formula & space group & system & functional & cell volume per atom [Å³/atom] & measured \\
\hline
cubic Ba$_{2}$ZnMoO$_{6}$ & Fm-3m & - & DFT-r2SCAN & 13.3 & - \\
rock-salt CaO & Fm-3m & +3.6% biaxial strain in the (001) plane & PET-MAD-S 1.6 (machine-learned potential) & 14.6 & unstrained CaO (Fm-3m): volume 13.92 Å³/atom (298 K, diffraction) \\
MgO & Fm-3m & - & DFT-PBEsol & 9.4 & volume 9.35 Å³/atom (300 K, diffraction) \\
tetragonal WGeC$_{2}$ & P-4m2 & - & DFT-r2SCAN & 12.8 & - \\
rhombohedral Lu$_{2}$Ir$_{2}$Te & R-3m & - & DFT-r2SCAN & 23.6 & - \\
rhombohedral Ra$_{2}$P$_{2}$Se$_{6}$ & R-3m & - & r2SCAN+rVV10 & 29.1 & - \\
tetragonal Ac$_{4}$SbTe$_{7}$ & P-4m2 & - & r2SCAN+rVV10 & 34.2 & - \\
B32 NaIn & - & +2.4% (001) biaxial strain & MACE-MPA-0 (machine-learned potential) & 26.3 & unstrained NaIn (Fd-3m): volume 24.63 Å³/atom (diffraction) \\
BaCu2Se2 & I4/mmm & -1.5% biaxial strain in the (001) plane & DFT-PBEsol & 20.3 & unstrained BaCu2Se2 (I4/mmm): volume 21.52 Å³/atom (diffraction) \\
BaSr2UO6 & Pc & - & DFT-r2SCAN & 16.8 & - \\
Nb2S2BrCl & P3m1 & - & vdW-DF-cx & 19.7 & - \\
cubic Ir$_{2}$CoGa & Fm-3m & - & DFT-r2SCAN & 13.3 & - \\